{"formula": "CdSe (zinc blende, F-43m, Z = 4)", "source": "experimental", "cell volume [Å³]": 224}
{"formula": "PbFe12O19 (magnetoplumbite, P63/mmc, Z = 2)", "source": "experimental", "cell volume [Å³]": 694}
{"formula": "TlH9C3 (P42/n, Z = 8, 150 K, diffraction)", "source": "experimental", "cell volume [Å³]": 1110}
{"formula": "CoP3 (Im-3, Z = 8)", "source": "experimental", "cell volume [Å³]": 458}
{"formula": "CdIn2O4 (spinel, Fd-3m, Z = 8)", "source": "experimental", "cell volume [Å³]": 770}
{"formula": "Os (hexagonal, P63/mmc, 2 atoms per cell)", "source": "experimental", "cell volume [Å³]": 28}
{"formula": "Tl2Au4S3 (Pmmn, 18 atoms per cell, diffraction)", "source": "experimental", "cell volume [Å³]": 419}
{"formula": "CuZr2 (C11b, I4/mmm, Z = 2)", "source": "experimental", "cell volume [Å³]": 117}
{"formula": "Nd3Ga5O12 (Ia-3d, 160 atoms per cell)", "source": "experimental", "cell volume [Å³]": 1960}
{"formula": "CH2O (P-1, 48 atoms per cell, 180 K, diffraction)", "source": "experimental", "cell volume [Å³]": 379}
{"formula": "DyVO4 (I41/amd, Z = 4, powder XRD)", "source": "experimental", "cell volume [Å³]": 319}
{"formula": "KI (fcc, Fm-3m, Z = 4, 298 K)", "source": "experimental", "cell volume [Å³]": 353}